At the hybrid DFT (HSE06) level, LuHfO3F (space group Pc) shows a calculated least direct gap of 6.19 eV and a density of 9.68 g/cm³.
At the r2SCAN+U level, Li2FeAlO4 (space group C2221) shows a largest atomic moment of 3.80 μB, a magnetisation of 0.00 T and a lead of parallel spins over the best other order of -4.7 meV per magnetic atom.
According to r2SCAN+rVV10, KBaNb2Se6 (space group P-6m2) has a formation energy of -1.32 eV per atom.
At the r2SCAN, of the electrons alone, at long wavelengths level, lutetium oxide bromide (space group P4/nmm) shows a birefringence of 0.161 and a refractive index of 2.006.
At the r2SCAN+rVV10 level, H2TeO4 (space group P21/c) shows a shear modulus of 59 GPa and a Young's modulus of 138 GPa.
According to r2SCAN+rVV10, Li3BaCd2P3 (space group R3m) has a volume of 20.2 Å³ per atom.
At the DFT (PBEsol) level, ScCu2 (space group I4/mmm) shows a resistivity at 300 K of 12.0 μΩ cm.
At the PBEsol on HSE06 bands + SOC level, ScAl2N3 (space group I-4m2) shows an electron mobility at 300 K (mean over directions) of 459.3 cm²/(V s), an electron mobility at 300 K (in the basal plane) of 474.8 cm²/(V s), an electron mobility at 300 K (along c) of 428.3 cm²/(V s), an electron mobility at 300 K (along the stress) of 474.8 cm²/(V s), an electron mobility at 300 K (across the stress, on average) of 451.5 cm²/(V s) and a hole mobility at 300 K (mean over directions) of 21.32 cm²/(V s).
At the VASP (PBEsol with hybrid band edges) level, InSe:Cd (20% GaSe, [Cd] = 10^16.6 cm⁻³, growth temperature 500 °C, anion share 1) shows a log10 of the holes per cm³ of 15.67 and a supersaturation of -0.0567 eV.
According to GFN1-xTB (tight binding), Ni3Si (space group Pm-3m) (-2.4% uniaxial strain along [110], other dimensions held) has an energy relative to the unstrained cell of 1.564 meV/atom and a uniaxial stress, positive in tension of -2.309 GPa.
According to r2SCAN+rVV10, Pt2SnTe2 (space group P63/mmc) has a volume of 22.9 Å³ per atom.
At the DFT (PBEsol) level, MoTaC2 (space group R3m) shows a lowest optical phonon at the zone centre (negative if imaginary) of 94.57 cm⁻¹.
According to PET-MAD, LaNiZn(11-21) (space group P-62m) has a transition-state energy for splitting NH3 by a learned potential, which relaxed the structures of -0.08 eV, an adsorption energy of whole NH3 by a learned potential, which relaxed the structures of -0.75 eV and an energy of NH3's fragments side by side by a learned potential, which relaxed the structures of -1.53 eV.
At the DFT (PBE) level, RbUS2 (space group R-3m) shows a density of 5.77 g/cm³, an energy above competing phases of 10 meV/atom, a cohesive energy of 4.67 eV/atom and a states at Fermi level of 1.01 per eV per atom.
At the DFT (LDA) level, CsCl-type AgCd (uniaxially strained by +2.4% along [111]) shows a volume of 17.3 Å³ per atom. Experimentally, unstrained AgCd (Pm-3m) has a volume of 18.46 Å³/atom (diffraction).
According to DFT (r2SCAN), Ca2SnO4 (space group Pbam) has a formation energy of -2.73 eV per atom.